## LaTaO4 (Cmc21, Z = 4, diffraction)
Experimental results
unit cell volume: 328.7 Å³